[RS-DDH] AgAu2TeSe3I [Cm]: theoretical lowest direct bandgap = 1.446 eV
[DFT (PBEsol)] LaScNi4In2 [P-6m2]: E_f = -0.4 eV/atom
[HSE06+SOC] AlGaAs (Al fraction 0.0625)/MgS interface (substrate: MgS(110)): valence band offset of Al0.0625Ga0.9375As with respect to MgS = 2.71 eV, theoretical bandgap of Al0.0625Ga0.9375As = 1.38 eV, theoretical bandgap of MgS = 4.54 eV
[SevenNet-l3i5 (machine-learned potential)] Zr2WNi [P4/mmm]: lowest ω_opt(Γ) (< 0 if imaginary) = 89.24 cm^-1
[PET-OMAD-S (machine-learned potential)] fcc Ir [Fm-3m], ε_biax = +1.6% in the (111) plane: mean atomic volume = 14 A^3/atom; vs measured: unstrained Ir (Fm-3m): volume = 14.15 Å³/atom (diffraction)
[r2SCAN+rVV10 with HSE06 band edges] α-SnSe [Pnma], tin-on-selenium antisite (Sn_Se) (remark: further charges may be stable): zero-phonon energy for electron capture at a centre of charge +4 = 0.57 eV, E_rel (e⁻ capture at q = +4) = 0.16 eV, average phonon energy ⟨ħω⟩ for electron trapping at a defect of charge +4 = 12 meV, lower-bound estimate of the Huang–Rhys parameter S for electron trapping in charge state +4 = 13.4, classical NMP barrier (e⁻ capture, initial charge state +4) = 0.26 eV, luminescence band maximum for radiative capture of an electron by the defect with charge +4 = 0.41 eV
[r2SCAN+rVV10] CsRbSiSeS2 [C2/m]: distance to the convex hull = 5 meV per atom, atomisation energy per atom = 3.83 eV/atom, crystallographic density Dx = 3.35 g/cm³
[r2SCAN shifted to the HSE06 gap] LiDyW2O8 [P2/c]: long-wavelength refractive index = 2.08, electronic part of the relative permittivity (εel) = 4.32, refractive index n (λ = 589 nm) = 2.13, long-wavelength refractive-index anisotropy = 0.099, optical birefringence at 589 nm = 0.107, νd = 31